Simulation summary

Measurements on unstrained ScBiO3 (C2) find a volume of 13.73 Å³/atom (diffraction). PET-OMAD-S (machine-learned potential) predicts that ScBiO₃ [Cc] (biaxial ε∥ = +1.5%, (001) plane) has a volume of 13.7 Å³ per atom. In the lab, C18H28Br2 (P-1) shows a volume of 9.23 Å³/atom (173 K, diffraction). r2SCAN+rVV10 predicts that C₁₈H₂₈Br₂ [P-1] has a volume of 8.7 Å³ per atom. r2SCAN+rVV10 predicts that Ge₃Se₂S [Amm2] (biaxial ε∥ = +0.8%, (001) plane) has a volume of 23.3 Å³ per atom. r2SCAN+rVV10 gives C8H7BrN4 [Pca21] a volume of 10.7 Å³ per atom. PBEsol gives ordered ScSi₀.₇₅Ge₀.₂₅ [Cm] a volume of 17.9 Å³ per atom. r²SCAN gives Lu4InGaN2 [P-6m2] a volume of 18.6 Å³ per atom. r2SCAN+rVV10 predicts that CrFe4Cu [F-43m] has a volume of 12.9 Å³ per atom. PBEsol predicts that Hf₃Ru₆In₂Ga [Immm] has a volume of 15.8 Å³ per atom. Measurements on AlN (P63mc) find a volume of 10.43 Å³/atom (diffraction). MS2 predicts that AlN [F-43m] has a volume of 10.4 Å³ per atom. r²SCAN predicts that Rb₃NaHg₂H₈ [P-3m1] has a volume of 18.9 Å³ per atom. r2SCAN+rVV10 predicts that K₂ScTe₂ [P-3m1] has a volume of 39.0 Å³ per atom. r²SCAN gives In₃SbSe₂ [I4/mmm] (+0.8% axial strain in the [110] direction) a volume of 26.3 Å³ per atom.